crystal	space group	system	theory	remark	result	experiment
Ba6AsP3	R3	-	r2SCAN and r2SCAN+rVV10	-	refractive indices for light polarised (across c) 2.522; refractive indices for light polarised (along c) 2.690	-
GdLi3I6	C2/m, #12	-	an estimate of Ce³⁺'s light (r2SCAN+U ΔSCF and a learned potential's force constants, scaled to measurement)	-	estimated energy of Ce³⁺'s 5d-4f emission 3.12 eV	-
CdCu2GeSe4	Pc, #7	-	r2SCAN + spin-orbit coupling	-	r2SCAN gap with the coupling 0.16 eV	CdCu2GeSe4 (tetragonal stannite, I-42m): band gap 1.2 eV (single crystal, 300 K, optical absorption)
TaCoAs	Pnma	-	r2SCAN	-	Curie temperature 302 K; mean field temperature 422 K; Curie Weiss temperature 422 K; magnon bandwidth 461 meV	-
Mn3Cr7FeSi5	R3m	-	PBEsol	doubtful	net magnetic moment 0.13 μB per atom	-
La3Ta0.2Sb0.8O7	Cmcm, #63	chemically disordered alloy	r2SCAN	-	formation energy -3.26 eV per atom	-
Lu2OS2	P21/c	at 10 GPa	r2SCAN	-	hole mass (harmonic mean over directions) 0.705 m_e	-
Ag10Si4O13	P-1, #2	O_i center, in equilibrium with the competing phases the host would decompose into	r2SCAN with HSE06 band edges	-	formation energy with Fermi level at valence band top (charge -2) 4.55 eV	-
Pr4N3	R-3m, #166	(0001) surface	PBEsol	-	work function 3.81 eV	-
CsTcP2O8	R-3, #148	-	r2SCAN	-	plasma frequency 0.65 eV; rms Fermi velocity 1.13 ×10⁵ m/s; resistivity times mean free path 165 ×10⁻¹⁶ Ω m²; lowest plasma frequency 0.03 eV; highest plasma frequency 0.79 eV; resistivity times mean free path along best axis 110 ×10⁻¹⁶ Ω m²	-
RbGaH2	Pnma	at 300 K	r2SCAN	-	lattice thermal conductivity 1.6 W/(m K); isotopically pure lattice thermal conductivity 1.6 W/(m K); lattice thermal conductivity in 100 nm grains 1.3 W/(m K); lattice thermal diffusivity 1.2 mm²/s; isochoric heat capacity 1.39 MJ/(m³ K)	-
C6H9Cl3N2O5Sn	P-1, #2	119Sn Mössbauer resonance	r2SCAN+rVV10	-	isomer shift against CaSnO3 or SnO2 (Sn) 0.43 mm/s; quadrupole splitting (Sn) 0.18 mm/s; field gradient Vzz (Sn) -2.09 ×10²¹ V/m²; field gradient's asymmetry (Sn) 0.34	-
Cd3Rb2O4	C2/c, #15	-	r2SCAN	-	mean Bader basin volume (Rb) 25.7 Å³; mean Bader basin volume (Cd) 17.6 Å³; mean Bader basin volume (O) 16.3 Å³	-
BeTlCsBr4	P21/m, #11	-	r2SCAN+rVV10	-	mean Bader basin volume (Cs) 38.4 Å³; mean Bader basin volume (Tl) 30.5 Å³; mean Bader basin volume (Be) 2.1 Å³; mean Bader basin volume (Br) 38.1 Å³	-
PdBaTe	I41md, #109	Se_Te center, in the growth environment that most promotes this defect	r2SCAN+rVV10 with HSE06 band edges	-	formation energy with Fermi level at valence band top (charge 0) 0.53 eV; formation energy with Fermi level at valence band top (charge -1) 1.81 eV	-
CuScSSe	C2/m, #12	-	PBEsol	-	formation energy -1.25 eV per atom	-
Sn3Zn2La2	Cmcm, #63	-	r2SCAN	-	reflectance (450 nm) 54 %; reflectance (550 nm) 56 %; reflectance (633 nm) 56 %; reflectance (650 nm) 56 %	-
MgAg2SiSe4	I-42m, #121	-	r2SCAN	-	volume 25.2 Å³ per atom	-
MoTaN	P4/nmm, #129	-	r2SCAN, from the optical spectrum	-	plasma energy of the free electrons 5.53 eV	-
V2ZnSrO7	P21/c, #14	-	HSE06	-	electronic permittivity 3.62; refractive index 1.90; birefringence 0.059; reflectance below the gap 0.097; electronic polarisability 16.4 Å³ per formula unit	-
SnTa2O6	C2/c	-	r2SCAN	-	lattice thermal conductivity along a at 300 K by the Boltzmann equation in r2SCAN 2.68 W/(m K); lattice thermal conductivity along b at 300 K by the Boltzmann equation in r2SCAN 2.88 W/(m K); lattice thermal conductivity along c at 300 K by the Boltzmann equation in r2SCAN 4.24 W/(m K); free path beyond which half of the heat is carried at 300 K by the Boltzmann equation in r2SCAN 13.6 nm; mean lattice thermal conductivity with one isotope of each element at 300 K by the Boltzmann equation in r2SCAN 3.28 W/(m K); share of the heat-carrying phonons' scattering that is by four-phonon collisions at 300 K by the Boltzmann equation in r2SCAN 16.8 %	-
CrBaAsO6	P312, #149	at 600 kelvin	r2SCAN+U	-	median speed (heat carriers along the best direction) 2.3 km/s; median lifetime (heat carriers along the best direction) 3.0 ps	-
WV2O8	Cm, #8	-	r2SCAN	-	highest mode slope -7.5 cm-1/GPa; highest mode Gruneisen parameter -0.47; least Gruneisen parameter of modes from 50 cm-1 -1.69; bulk modulus 65 GPa	-
SnHf2C	R-3m, #166	-	r2SCAN	-	mean Bader basin volume (Hf) 13.8 Å³; mean Bader basin volume (Sn) 28.1 Å³; mean Bader basin volume (C) 14.3 Å³	-